First-principles data

Q: What does DFT-LDA give for rhombohedral FeBr3 (ferric bromide) (R-3) (remark: not the ground state; doubtful: the smearing may have much effect on the result)?
A: The largest local spin magnetic moment μ_spin is 3.595 μ_B.
In the lab, FeBr3 (R-3) shows an ordered moment of 4.9 μB (single crystal, for Fe, 4.8 K, single-crystal neutron diffraction).

Task: estimate the rSCAN result for monoclinic Cu2MnSiS3Se (Cm) (P = 2.5 GPa).
Answer: largest local spin magnetic moment μ_spin 4.339 μ_B

Q: What does HISS give for BaNi2Pb2O7 (I4/mmm) (remark: not the ground state)?
A: The largest local spin magnetic moment μ_spin is 1.790 μ_B.

Q: What does AM05 give for monoclinic Mg2VO3 (C2/m)?
A: The largest local spin magnetic moment μ_spin is 1.709 μ_B.

Task: estimate the r2SCAN+D3(BJ) result for an isolated sheet of triclinic CuV2F12 (P-1) (N = 2 layers).
Answer: largest local spin magnetic moment μ_spin 0.794 μ_B

Task: estimate the HSE06 hybrid DFT result for RaSrCaFeS6 (F-43m) (spins alternating (001) planes).
Answer: largest local spin magnetic moment μ_spin 3.001 μ_B

Q: What does LAK give for trigonal PbRuTeO6 (P312) (ε_biax = +1% in the (0001) plane)?
A: The largest local spin magnetic moment μ_spin is 1.496 μ_B.

Q: What does N12 give for a tetragonal HfMoO4(110) slab (I41/amd) (5.3 Å thick film)?
A: The largest local spin magnetic moment μ_spin is 1.693 μ_B.

Q: What does PBEsol+SOC give for monoclinic CuF3 (copper(III) fluoride) (C2/m)?
A: The largest local spin magnetic moment μ_spin is 1.044 μ_B and the magnitude of the largest atomic orbital magnetic moment is 0.088 μ_B.

Task: estimate the r2SCAN meta-GGA result for Ca2CoCuO4 (Cmmm) (remark: doubtful).
Answer: largest local spin magnetic moment μ_spin 2.415 μ_B, DOS near EF (about ±0.4 eV) 0.587 states/eV per atom and near-EF spin polarization -59.42 %

Task: estimate the vdW-DF-cx result for an Au_Si center in FeSi-type cobalt monosilicide (1 out of 16).
Answer: largest local spin magnetic moment μ_spin 0.098 μ_B

Task: estimate the r2SCAN meta-GGA result for tetragonal Ba2CuSi2O7 (P-421m).
Answer: largest local spin magnetic moment μ_spin 0.700 μ_B

Task: estimate the HSE06 hybrid DFT result for rhombohedral LaFeO3 (R-3c) (at 5 GPa).
Answer: largest local spin magnetic moment μ_spin 4.168 μ_B
Experiment gives LaFeO3 (Pnma) at ambient pressure an ordered moment of 4 μB (for Fe, 290 K, neutron powder diffraction).

Task: estimate the r2SCAN meta-GGA result for a cubic V4GaSe8(001) slab (10.0 Å thick film) (remark: doubtful: the cells may differ in a second way, such as a distortion that only some of them made, so their differences needn't come from the stated change).
Answer: largest local spin magnetic moment μ_spin 1.855 μ_B

Task: estimate the r2SCAN meta-GGA result for rhombohedral Ba2OsBiO6 (R-3).
Answer: largest local spin magnetic moment μ_spin 2.143 μ_B

Q: What does PBEsol+SOC give for Cs2KMoI6 (Fm-3m)?
A: The largest local spin magnetic moment μ_spin is 2.384 μ_B and the magnitude of the largest atomic orbital magnetic moment is 0.037 μ_B.